Calculated properties

compound  symmetry  system  theory  average volume per atom [Å^3/atom]  experiment
BaBiO3  R-3  -  DFT-r2SCAN  18.3  volume 16.58 Å³/atom (diffraction)
Mn<sub>4</sub>Rh<sub>2</sub>As<sub>3</sub>  Amm2, No. 38  -  DFT-r2SCAN  15.2  -
Ra<sub>3</sub>Am<sub>2</sub>O<sub>7</sub>  I4/mmm, No. 139  -  DFT-r2SCAN  18.6  -
Fe<sub>5</sub>Tl  P4/mmm, No. 123  -  PET-OMat-S (machine-learned potential)  13.6  -
VTiTaSi<sub>3</sub>  Imm2, No. 44  -  DFT-PBEsol  15.6  -
PtTe<sub>5</sub>  P2<sub>1</sub>/m, No. 11  -  DFT-r2SCAN  30.5  -
Al<sub>x</sub>Ti<sub>1−x</sub>N (x = 0.938)  P6<sub>3</sub>mc, No. 186  substitutionally disordered alloy  DFT-r2SCAN  10.5  -
K<sub>3</sub>Cu<sub>3</sub>As<sub>2</sub>  R-3m, No. 166  -  DFT-r2SCAN  24.5  -